1. Heusler Co₂GaV: rev-vdW-DF2 magnetic moment per atom 0.5 μ_B/atom; vs lab value: saturation moment per atom 0.48 μB
2. tetragonal CuMnZr₄ (I422): r2SCAN meta-GGA magnetic moment per atom 0.0 μ_B/atom
3. triclinic Bi₂MnO₈Pd₃ (P1̄): r2SCAN+U magnetic moment per atom 0.2 μ_B/atom
4. orthorhombic B₆LaNi₁₂ (Cmc2₁): r2SCAN+rVV10 magnetic moment per atom 0.0 μ_B/atom
5. orthorhombic CaO₆Pd₂Se (Pnma): r2SCAN meta-GGA magnetic moment per atom 0.0 μ_B/atom
6. orthorhombic AsSc₅Se₄ (Immm): r2SCAN meta-GGA magnetic moment per atom 0.0 μ_B/atom
7. orthorhombic Ga₃Si₂Ti (Cmc2₁): r2SCAN meta-GGA magnetic moment per atom 0.0 μ_B/atom
8. orthorhombic GaKO₂ (Ima2): r2SCAN+rVV10 magnetic moment per atom 0.0 μ_B/atom
9. monoclinic Pt₄Rh₃Zn₂ (C2/m): r2SCAN meta-GGA magnetic moment per atom 0.1 μ_B/atom
10. trigonal As₂MnO₆ (P3̄1m), UUD spin structure: WC magnetic moment per atom 0.2 μ_B/atom
11. rhombohedral In₂S₃ (R3̄c): HSE06 hybrid DFT magnetic moment per atom 0.0 μ_B/atom
12. NbNi2Cu (P4/mmm), on the lattice of NbIr2Cu: PBEsol+SOC magnetic moment per atom 0.4 μ_B/atom